Experimentally, Na6Si2Se7 (monoclinic) has a density of 3.24 g/cm³. According to r2SCAN+rVV10, Na$_6$Si$_2$Se$_7$ (#15) has an energy above the convex hull of 1 meV per atom, a cohesive energy E$_c$ of 3.44 eV/atom and a crystallographic density D$_x$ of 3.29 g cm⁻³.
When HfCl4 (P2/c) is measured, the cohesive energy is 4.33 eV per atom (heats of formation), the density is 3.9 g/cm³ and the formation enthalpy is -991.6 kJ/mol. At the r2SCAN+rVV10 level, hafnium(IV) chloride (HfCl$_4$) (#13) shows an energy above the convex hull of 0.0 meV per atom, a cohesive energy E$_c$ of 4.56 eV/atom, a crystallographic density D$_x$ of 3.97 g cm⁻³ and a formation energy per atom including spin-orbit coupling of -2.166 eV/atom.
According to r²SCAN, Bi$_3$LuO$_6$ (#148) has an energy above the convex hull of 67 meV per atom, a cohesive energy E$_c$ of 4.68 eV/atom, a crystallographic density D$_x$ of 8.83 g cm⁻³ and a formation energy per atom including spin-orbit coupling of -1.727 eV/atom.
At the r2SCAN+rVV10 level, VLiCl$_2$F$_4$ (#139) shows an energy above the convex hull of 56 meV per atom, a cohesive energy E$_c$ of 4.10 eV/atom and a crystallographic density D$_x$ of 2.52 g cm⁻³.
According to r2SCAN+rVV10, C$_{12}$H$_{10}$CuIN$_6$ (#2) has an energy above the convex hull of 248 meV per atom, a cohesive energy E$_c$ of 4.97 eV/atom, a crystallographic density D$_x$ of 2.27 g cm⁻³ and a formation energy per atom including spin-orbit coupling of 0.039 eV/atom.
According to r2SCAN+U, CeVO3 (P21/c) (remark: One compound that might be among its lowest competing phases, Ce16O27 (from the Materials Project, space group P1, with 86 atoms in its primitive cell), went uncalculated, so the energy above the hull may be too low) has an energy above the convex hull of 0.0 meV per atom.
According to r2SCAN+rVV10, Cs2RbRhO2 (Pnnm) has an energy above the convex hull of 52 meV per atom, a cohesive energy E$_c$ of 3.36 eV/atom and a crystallographic density D$_x$ of 4.99 g cm⁻³.
According to r2SCAN+rVV10, ScMnTlSe$_3$ (#63) has an energy above the convex hull of 30 meV per atom, a cohesive energy E$_c$ of 4.27 eV/atom, a crystallographic density D$_x$ of 6.05 g cm⁻³ and a formation energy per atom including spin-orbit coupling of -1.224 eV/atom.
At the r2SCAN+rVV10 level, Tl$_2$SeBr$_4$Cl$_2$ (#139) shows an energy above the convex hull of 2 meV per atom, a cohesive energy E$_c$ of 2.44 eV/atom, a crystallographic density D$_x$ of 5.62 g cm⁻³ and a formation energy per atom including spin-orbit coupling of -0.619 eV/atom.
According to r2SCAN+U, PdCu$_3$Tl$_2$F$_{12}$ (#5) has an energy above the convex hull of 28 meV per atom, a crystallographic density D$_x$ of 5.49 g cm⁻³ and a formation energy per atom including spin-orbit coupling of -1.810 eV/atom.
At the r2SCAN+U level, VHfO$_4$ (#12) shows an energy above the convex hull of 45 meV per atom, a crystallographic density D$_x$ of 6.26 g cm⁻³ and a formation energy per atom including spin-orbit coupling of -3.133 eV/atom.
According to r2SCAN+rVV10, Np$_2$CdCs$_2$Se$_6$ (#12) has an energy above the convex hull of 61 meV per atom, a cohesive energy E$_c$ of 4.05 eV/atom, a crystallographic density D$_x$ of 5.83 g cm⁻³ and a formation energy per atom including spin-orbit coupling of -1.418 eV/atom.
When PrVO4 (I41/amd) is measured, the density is 4820 kg/m³. According to r²SCAN, PrVO4 (I41/amd) (remark: 4f levels left out) has an energy above the convex hull of 0.0 meV per atom and a crystallographic density D$_x$ of 4.77 g cm⁻³.
According to r2SCAN+rVV10, BeCd$_2$Br$_6$ (#15) has an energy above the convex hull of 65 meV per atom, a cohesive energy E$_c$ of 2.73 eV/atom and a crystallographic density D$_x$ of 4.46 g cm⁻³.
At the r2SCAN+rVV10 level, C$_{14}$H$_{10}$CdN$_2$O$_5$ (#13) shows an energy above the convex hull of 224 meV per atom, a cohesive energy E$_c$ of 5.20 eV/atom and a crystallographic density D$_x$ of 2.12 g cm⁻³.
According to r²SCAN, AuYSrS$_3$ (#63) has an energy above the convex hull of 90 meV per atom, a cohesive energy E$_c$ of 4.82 eV/atom, a crystallographic density D$_x$ of 5.68 g cm⁻³ and a formation energy per atom including spin-orbit coupling of -1.784 eV/atom.
According to r2SCAN+rVV10, CsK2Cu3P2 (R-3m) has an energy above the convex hull of 0.0 meV per atom, a cohesive energy E$_c$ of 3.18 eV/atom and a crystallographic density D$_x$ of 4.02 g cm⁻³.
According to r²SCAN, LTON (LaTiO$_2$N) (#24) has an energy above the convex hull of 0.0 meV per atom, a cohesive energy E$_c$ of 6.81 eV/atom and a crystallographic density D$_x$ of 6.29 g cm⁻³.
At the r2SCAN+rVV10 level, Li4Sm3DyTe8 (R-3m) (remark: 4f levels left out) shows an energy above the convex hull of 1 meV per atom, a crystallographic density D$_x$ of 5.93 g cm⁻³ and a formation energy per atom including spin-orbit coupling of -1.515 eV/atom.
At the r²SCAN level, IrRh$_3$K$_4$Se$_8$ (#166) shows an energy above the convex hull of 2 meV per atom, a cohesive energy E$_c$ of 3.79 eV/atom, a crystallographic density D$_x$ of 5.85 g cm⁻³ and a formation energy per atom including spin-orbit coupling of -0.843 eV/atom.
According to r2SCAN+rVV10, Cs2HfBrCl5 (I4mm) has an energy above the convex hull of 2 meV per atom, a cohesive energy E$_c$ of 4.14 eV/atom, a crystallographic density D$_x$ of 4.16 g cm⁻³ and a formation energy per atom including spin-orbit coupling of -2.329 eV/atom.
According to r²SCAN, Gd2Pd2O7 (Fd-3m) has an energy above the convex hull of 0.0 meV per atom, a cohesive energy E$_c$ of 5.36 eV/atom and a crystallographic density D$_x$ of 7.93 g cm⁻³.
According to r2SCAN+rVV10, NpCeSr$_2$P$_4$ (#10) has an energy above the convex hull of 11 meV per atom, a cohesive energy E$_c$ of 4.84 eV/atom, a crystallographic density D$_x$ of 5.37 g cm⁻³ and a formation energy per atom including spin-orbit coupling of -1.425 eV/atom.
According to r²SCAN, RbThBS₄ (P2₁/m, monoclinic) has an energy above the convex hull of 15 meV per atom, a cohesive energy E$_c$ of 5.09 eV/atom, a crystallographic density D$_x$ of 4.46 g cm⁻³ and a formation energy per atom including spin-orbit coupling of -1.561 eV/atom.
According to r2SCAN+U, WNiSrBaO$_6$ (#216) has an energy above the convex hull of 11 meV per atom and a crystallographic density D$_x$ of 7.32 g cm⁻³.
According to r²SCAN, V$_2$CeBaO$_8$ (#164) has an energy above the convex hull of 30 meV per atom, a cohesive energy E$_c$ of 6.21 eV/atom and a crystallographic density D$_x$ of 3.93 g cm⁻³.
According to r2SCAN+rVV10, KTlHgCl4 (P21/m) has an energy above the convex hull of 50 meV per atom, a cohesive energy E$_c$ of 2.66 eV/atom, a crystallographic density D$_x$ of 4.68 g cm⁻³ and a formation energy per atom including spin-orbit coupling of -1.312 eV/atom.
At the r²SCAN level, erbium oxyselenide (Er$_2$O$_2$Se) (#164) (remark: 4f levels left out) shows an energy above the convex hull of 0.0 meV per atom and a crystallographic density D$_x$ of 8.90 g cm⁻³.
Measurements on BiNbO4 (phase not stated) find a density of 7.297 g/cm³ (from XRD lattice parameters). At the r²SCAN level, bismuth orthoniobate (BiNbO$_4$) (#15) shows an energy above the convex hull of 18 meV per atom, a cohesive energy E$_c$ of 5.63 eV/atom, a crystallographic density D$_x$ of 7.69 g cm⁻³ and a formation energy per atom including spin-orbit coupling of -2.193 eV/atom.
At the r2SCAN+rVV10 level, C$_{10}$H$_8$Cl$_2$CuN$_2$ (#2) shows an energy above the convex hull of 247 meV per atom, a cohesive energy E$_c$ of 5.00 eV/atom and a crystallographic density D$_x$ of 1.96 g cm⁻³.
According to r2SCAN+U, NiS$_2$O$_8$ (#146) has an energy above the convex hull of 167 meV per atom and a crystallographic density D$_x$ of 2.74 g cm⁻³.
According to r²SCAN, Rb$_2$RhC$_2$O$_6$ (#12) has an energy above the convex hull of 68 meV per atom, a cohesive energy E$_c$ of 5.07 eV/atom and a crystallographic density D$_x$ of 3.79 g cm⁻³.